At the GW (G₀W₀@PBE) level, rock-salt CaS in Fm-3m shows a calculated electronic band gap of 4.1 eV. In experiments on CaS (Fm-3m), the band gap is 4.43 eV.

According to PBEsol+DMFT at 600 K, monoclinic Cr₅Ga in No. 12 (double counting: following, kelvin: 600) has a magnetic-ion contribution to the states at the poorer edge of the DMFT gap (0 if there is no gap or a wide band sets it) of 0.0 %.

At the HSEsol level, stannite-type Cu₂ZnSnSe₄ (uniaxial strain ε = -3% along [001]) shows a calculated electronic band gap of 0.4 eV. Experiment gives unstrained Cu2ZnSnSe4 (I-4) a band gap of 0.96 eV (300 K, direct, optical absorption).

At the r2SCAN level, orthorhombic MnV₂O₅ in No. 63 shows a density ρ of 3.78 g cm⁻³, a decomposition energy (negative if stable) of 28 meV/atom and a cohesive energy of 5.83 eV atom⁻¹.

According to r2SCAN+rVV10, monoclinic In₂SiS₄ in No. 3 has an E_form of -0.6 eV atom⁻¹.

At the r2SCAN+rVV10 level, monoclinic CaSb₂ in No. 11 shows a density ρ of 5.47 g cm⁻³, a decomposition energy (negative if stable) of -4 meV/atom, a cohesive energy of 3.33 eV atom⁻¹ and a DOS(EF) of 0.20 per eV per atom.

According to GW (G₀W₀@PBE), tetragonal ScGaAl₂N₄ in No. 111 (+3.6% (001) biaxial strain) has a calculated electronic band gap of 3.9 eV.

According to r2SCAN+rVV10, monoclinic Cs₂PdSe₄ in No. 12 has an E_form of -0.9 eV atom⁻¹.

According to PBEsol, LaAlGe in I41md (at 1 GPa) has a V/N of 23 Å³ per atom. Experimentally, LaAlGe (I41md) at ambient pressure has a volume of 23.23 Å³/atom (diffraction).

At the PBE level, a Ni_{Sn}× center in D019 Ni₃Sn (24-atom host supercell) shows a total magnetic moment per cell of 1.751 Bohr magnetons and a largest local magnetic moment (spin contribution) of 0.590 Bohr magnetons.

At the r2SCAN+rVV10 level, orthorhombic CsCu₂Cl₃ in No. 63 shows a density ρ of 4.15 g cm⁻³ and a cohesive energy of 3.37 eV atom⁻¹.

According to SevenNet-l3i5 (machine-learned potential), SnIn2GeO6 in R3 has a bulk modulus B of 125 GPa.